Simulation summary

| compound | symmetry | case | observed | theory | remark | result |
|---|---|---|---|---|---|---|
| CdNiZr | Cmcm, no. 63 | - | - | r2SCAN meta-GGA | - | average Bader charge of Zr 1.49 e; average Bader charge of Ni -1.16 e; average Bader charge of Cd -0.33 e |
| Na3Sb3O6(AsO4)2 | P21/c | - | - | r2SCAN meta-GGA | - | zz component of the As electric-field-gradient tensor in its principal axis system -9.20 ×10²¹ V/m²; As-site field-gradient asymmetry parameter 0.17; size of the As NMR quadrupolar coupling C_Q 69.2 MHz; position of the highest-frequency peak in the arsenic NQR spectrum 34.7 MHz |
| MnGa2S4 (manganese thiogallate) | P-3m1, no. 164 | - | - | HSE06 hybrid DFT | not the ground state | maximum local spin moment 4.526 μ_B |
| Zn2CaAs2 | P-3m1, no. 164 | substitutional Li on the Ca site (LiCa) | - | HSE06 hybrid DFT | - | E(0/−) - E_VBM 0.01 eV; E_CBM - E(0/−) 1.27 eV |
| Ta4ZnGe | P4/mcc | - | - | r2SCAN meta-GGA | - | size of the Zn NMR quadrupolar coupling C_Q 8.72 MHz; position of the highest-frequency peak in the zinc NQR spectrum 2.62 MHz; zz component of the Ge electric-field-gradient tensor in its principal axis system 12.2 ×10²¹ V/m²; Ge-site field-gradient asymmetry parameter 0.00; size of the Ge NMR quadrupolar coupling C_Q 58.0 MHz; position of the highest-frequency peak in the germanium NQR spectrum 9.67 MHz |
| SnMoTi2 | P4/mmm, no. 123 | - | - | r2SCAN meta-GGA | - | worst-axis ρ_0λ 20.3 ×10⁻¹⁶ Ω m² |
| MoSnF5 | C2/c, no. 15 | - | - | r²SCAN+U | - | maximum spin moment within an atomic sphere 1.75 μ_B; splitting between spin-up and spin-down bands averaged over the top 1 eV of filled states 0.050 eV; avg. spin splitting (CBM to CBM + 1 eV) 0.047 eV; min E(other magnetic orders) − min E(altermagnetic orders) -0.2 meV per magnetic atom |
| BiF5 | C2/c | - | BiF5 (I4/m): highest zone-centre phonon 618 cm⁻¹ (powder, 293 K, infrared spectroscopy) | r²SCAN+rVV10 | without LO-TO splitting | highest optical phonon frequency at Γ 612 1/cm |
| MgO (magnesia) | - | - | - | r2SCAN meta-GGA | - | electron effective mass m* 0.37 mₑ |
| Sr6Co(CN2)2N3 | P21212 | (110) surface, ending in Sr over N, from the bulk band edges | - | HSE06 hybrid DFT | The ionisation energy lies outside the usual range, so it may be wrong | surface electron affinity (EA) 0.35 eV |
| KTlMnCl4 | P21/m | - | - | r²SCAN+U+rVV10 | - | electron effective mass m* 1.20 mₑ |
| Sr2MgAl2 | Immm | - | - | r2SCAN meta-GGA | - | volume per atom 30.3 Å³/atom |
| NiAl (110) on Ti2N (111) | - | - | - | r²SCAN+rVV10 | - | work of separation W_sep 2.72 J/m²; min(W_sep, 2γ_metal) 2.72 J/m²; angle of contact 69 deg; metal–substrate distance 2.11 angstrom |
| Ag2BeSnSe4 | I-4 | - | - | r2SCAN meta-GGA | signs depend on the cell's orientation | d31 coefficient for second-harmonic generation 71.7 pm/V; d14 coefficient for second-harmonic generation 70.9 pm/V |
| CrMgCaO4F | C2/c, no. 15 | - | - | r²SCAN+U | - | size of the Mg NMR quadrupolar coupling C_Q 6.42 MHz; position of the highest-frequency peak in the magnesium NQR spectrum 1.91 MHz; zz component of the Cr electric-field-gradient tensor in its principal axis system -7.52 ×10²¹ V/m²; Cr-site field-gradient asymmetry parameter 0.21; size of the Cr NMR quadrupolar coupling C_Q 27.3 MHz; position of the highest-frequency peak in the chromium NQR spectrum 13.7 MHz |
| Ca2IrZn3Ga4 | P-4m2 | - | - | r2SCAN meta-GGA | - | mean Bader atomic volume of calcium 14.1 Å3; mean Bader atomic volume of iridium 25.6 Å3; mean Bader atomic volume of zinc 18.0 Å3; mean Bader atomic volume of gallium 19.3 Å3 |
| amorphous Zr48Si26Hf17La9 oxide | - | - | - | r²SCAN+rVV10 | a learned potential made the glass | mass density ρ_m 5.50 g/cc |
| TlZnVF6 | Imma | - | - | r²SCAN+U | - | maximum spin moment within an atomic sphere 1.52 μ_B; splitting between spin-up and spin-down bands averaged over the top 1 eV of filled states 0.012 eV; avg. spin splitting (CBM to CBM + 1 eV) 0.015 eV; min E(other magnetic orders) − min E(altermagnetic orders) 0.0 meV per magnetic atom |
| Li(O2)4 | P2/m | (010) surface, ending in 2 O over 2 O and LiO2 and, on the other side, ending in 2 O over LiO2 | - | r²SCAN+rVV10 | - | average isotropic surface stress (positive = tensile) 0.0 N/m |
| SrNi4As2 | R-3m | - | - | r2SCAN meta-GGA | - | imaginary part of the interband dielectric function at 0.5 eV 45; imaginary part of the interband dielectric function at 0.75 eV 33; imaginary part of the interband dielectric function at 1 eV 32; imaginary part of the interband dielectric function at 1.25 eV 21; imaginary part of the interband dielectric function at 1.5 eV 17; imaginary part of the interband dielectric function at 2 eV 13 |
| Sn2NpCl8 | C2/m, no. 12 | - | - | r²SCAN+rVV10 | - | zz component of the Sn electric-field-gradient tensor in its principal axis system -9.08 ×10²¹ V/m²; Sn-site field-gradient asymmetry parameter 0.88 |
| C18H20Cu2I2N2O4S2 | P-1 | - | - | r²SCAN+rVV10 | - | ratio of bulk to shear moduli (K/G) 2.08; longitudinal wave speed c_L 3.53 km/s; shear-wave speed c_s 1.91 km/s; mean sound speed 2.13 km/s; characteristic Debye temperature Θ 288 K; minimum lattice thermal conductivity κ_min 0.84 W/m-K |
| TaSe2 (tantalum diselenide) | R-3m, no. 166 | - | - | r²SCAN+rVV10 | - | imaginary part of the interband dielectric function at 3 eV 3.0; imaginary part of the interband dielectric function at 5 eV 9.9 |
| CuTe2 (copper ditelluride) | Pa-3, no. 205 | Cu_Te + Te_Cu antisite pair, charge: 0 | - | r2SCAN meta-GGA | - | E_f (close antisite pair) 1.28 eV |